Calculated properties

crystal	symmetry	system	method	remark	result	measured
Se9 V2	C2/c, monoclinic	-	r²SCAN	-	TN 36 K; TMF 523 K; θCW -490 K; spin-wave velocity along the fastest direction 64 km s⁻¹	-
Cu1 Hf1 In1 S4	Imma, orthorhombic	-	r²SCAN	-	principal component of the electric field gradient at the copper site -1.66 ×10²¹ V/m²; quadrupole asymmetry parameter for copper 0.80; Cu NQCC (absolute value) 8.86 MHz; highest NQR transition frequency for Cu 4.88 MHz; principal component of the electric field gradient at the indium site 7.81 ×10²¹ V/m²; quadrupole asymmetry parameter for indium 0.08	-
La1 P1 S1 Y1	R3m, rhombohedral	-	r²SCAN	-	real dielectric function ε1(633 nm) 3.1; imaginary dielectric function ε2(633 nm) 0.81	-
Ag2 Ba3 Pt2 Zn4	P-3m1, trigonal	-	r²SCAN	-	DOS at the Fermi level (SOC included) 0.33 per eV per atom	-
Ag3 Hf1 K1 Se4	P-43m, cubic	-	DD-r2SCANH	-	theoretical electronic band gap 2.77 eV	-
In4 La1 Ru1	Pmma, orthorhombic	-	r²SCAN	-	unscreened Drude plasma energy 3.27 eV; unscreened plasma energy (minimum over polarisation directions) 2.88 eV; energy of the lowest plasmon mode 12.37 eV; percentage of solar radiation absorbed by an opaque slab 45 %; luminous transmittance of a 10 nm thick film 22 %; hyperbolic bandwidth 0.00 eV	-
Ba1 Cu2 F2 Se2 Sr1	P4mm, tetragonal	Vac_Ba defect, defect formation energy minimized over growth conditions	r2SCAN with HSE06 band edges	further charges may be stable	formation energy at the VBM for charge state -2 2.17 eV	-
CsSmMgCl6	P312	-	HSE	4f levels left out	theoretical minimum direct energy gap 6.53 eV	-
Al5 As4 In2 P3	R3m, rhombohedral	-	DFT-LDA	-	ΔEf -0.43 eV/atom	-
Y2InSbO7	Ama2	on the lattice of Y2InBiO7	r²SCAN	-	theoretical electronic band gap 3.15 eV	unstrained Y2InSbO7 (pyrochlore, Fd-3m): optical gap 2.62 eV
Co7 Ge6 La4	Im-3m, cubic	-	r²SCAN	-	μ_0M_s 0.037 T; spin polarization at EF 3 %	-
ZnSnP2O7	P-1	-	r²SCAN	-	P 3p orbital occupancy per atom 1.1; barycentre of the filled part of the P 3p band referenced to the valence band edge Ev -6.90 eV; O 2p orbital occupancy per atom 5.1; barycentre of the filled part of the O 2p band referenced to the valence band edge Ev -4.56 eV	-
R-phase BiFeO₃	-	ε_biax = +2% in the (10-10) plane, all other strains zero	r²SCAN	-	largest atomic spin magnetic moment 3.892 μ_B; strain energy Es 6.578 meV/atom; mean in-plane stress (negative in compression) 3.926 GPa	BiFeO3 (R3c): ordered moment 3.9 μB (for Fe, give or take 0.2, including the spin that spreads onto neighbouring oxygen, at 5 K, by inelastic neutron scattering, on a single crystal)
Mn5GaSe8	F-43m	-	r²SCAN	-	Mn root mean square displacement (1D RMSD) at 0 K 0.049 Å; Ga root mean square displacement (1D RMSD) at 0 K 0.045 Å; Se root mean square displacement (1D RMSD) at 0 K 0.045 Å	-
B4 Ca1 Sc1	P6/mmm, hexagonal	-	HSE	-	mean atomic volume 11.0 Å³ per atom	-
zinc-blende GaAs	F-43m, cubic	Cu_Ga-Se_As complex	r²SCAN	-	pairing energy for Cu_Ga[-] + Se_As[+] → (Cu_Ga–Se_As)[0] (positive = bound) 0.60 eV; pairing energy for Cu_Ga[2-] + Se_As[+] → (Cu_Ga–Se_As)[-] (positive = bound) 0.84 eV	-
Mn5 O8	C2/m, monoclinic	-	r2SCAN+U	without scattering by spins	r2SCAN+U phonon thermal conductivity in the a direction at 300 K from Boltzmann transport theory 10.89 W/mK; b-axis lattice thermal conductivity κl at T = 300 K from Boltzmann transport theory at the r²SCAN+U level 15.11 W/mK; lattice thermal conductivity along the c axis at 300 K (BTE, r2SCAN+U) 16.39 W/mK; phonon thermal conductivity κph in the direction where it is highest, from the Boltzmann equation with r2SCAN+U at 300 K 16.48 W/mK; r2SCAN+U BTE mean phonon thermal conductivity at 300 K neglecting phonon-isotope scattering 13.74 W/mK	-
Ba1 Li2 O4 Si1	P6₃cm, hexagonal	-	r²SCAN	-	bulk-to-shear modulus ratio 1.97; longitudinal speed of sound 5.83 km s⁻¹; shear wave velocity 3.21 km s⁻¹; average sound velocity 3.58 km s⁻¹; TD 458 K; minimum phonon thermal conductivity 1.3 W/mK	-
Ag5 F12 Tl2	P-1, triclinic	-	r²SCAN	-	electron m* at 25° relative to [110] 0.46 m₀; effective mass mn* for electrons 17° away from the a axis 0.62 m₀; me* at 15° from the ab-plane normal 0.83 m₀	-
Ge1 In1 O6 Ta1	P-31c, trigonal	p-type conduction	HSE06 + SOC	-	thermoelectric power (TEP) at 300 K with doping of 1e+18 per cubic centimetre 748 uV/K; thermoelectric power (TEP) at 300 K with doping of 1e+19 per cubic centimetre 550 uV/K; thermoelectric power (TEP) at 300 K with doping of 1e+20 per cubic centimetre 352 uV/K; thermoelectric power (TEP) at 300 K with doping of 1e+21 per cubic centimetre 165 uV/K	-
I2 K1 Tl1	R3m, rhombohedral	-	DFT-LDA	-	mean atomic volume 39.3 Å³ per atom	-
Hg1 Se2 Zn1	Cm, monoclinic	-	r²SCAN	-	lowest ω_opt(Γ) (< 0 if imaginary) 16.85 cm⁻¹	-
ZnSeS (S content 25.5%)	F-43m, cubic	randomly substituted solid solution	HSE	-	theoretical electronic band gap Eg with SOC included 2.50 eV; theoretical bowing constant of the band gap 0.35 eV	-
Nd2 Ni1 O4	I4/mmm, tetragonal	-	HSE	4f levels left out	theoretical minimum direct energy gap 3.11 eV	-
Al2 Co1 Cu1 Ni1	P3m1, trigonal	-	r²SCAN	-	ΔEf -0.21 eV/atom	-
Ba1 Cu2 Ge1 S4	P3₁21, trigonal	Vac_Ge defect, defect formation energy minimized over growth conditions	r2SCAN with HSE06 band edges	-	formation energy at the VBM for charge state -4 9.55 eV	-
Ba1 Se4 Ti1 Zn1	P4/nbm, tetragonal	T = 600 K	r2SCAN+rVV10	-	phonon thermal conductivity along the a axis 0.77 W/mK; lattice thermal conductivity along the b axis 0.77 W/mK; κph ∥ c 1.3 W/mK	-
Al1 Mn3 Nb2	P6₃/mmc, hexagonal	(10-10) face, slab thickness = 8.3 Å	GGA-PBEsol	-	total magnetic moment per atom 0.41 μB/atom	-
Ga12 Pd1 U4	Im-3m, cubic	-	r²SCAN	-	U 6d orbital occupancy per atom 3.0; centroid of the occupied U 6d PDOS (EF = 0) -3.13 eV; U 5f orbital occupancy per atom 2.9; centroid of the occupied U 5f PDOS (EF = 0) -0.92 eV; Pd 4d orbital occupancy per atom 9.2; centroid of the occupied Pd 4d PDOS (EF = 0) -3.91 eV	-
TiZrWN3	P-6	on the lattice of TiNbWN3	HSE	-	density of states within about 0.2 eV of the Fermi energy 0.344 states/eV per atom	-
VTaP2	Imm2	on the lattice of VMoP2	HSE	-	theoretical electronic band gap 0.00 eV	-
Ni1 Te4 Zr2	Cm, monoclinic	-	r2SCAN+rVV10	-	ratio of absorption cross-section to particle volume for a small sphere suspended in water at wavelengths of 400 to 700 nm 13 μm²/μm³; ratio of absorption cross-section to particle volume for a small sphere suspended in water at wavelengths of 700 to 1350 nm 5.9 μm²/μm³	-